The first ionization energy is 7.58 eV for silver, 8.99 eV for cadmium, 5.79 eV for indium, 7.34 eV for tin, 8.61 eV for antimony, 9.01 eV for tellurium, 10.45 eV for iodine, 12.13 eV for xenon, 3.89 eV for cesium and 5.21 eV for barium.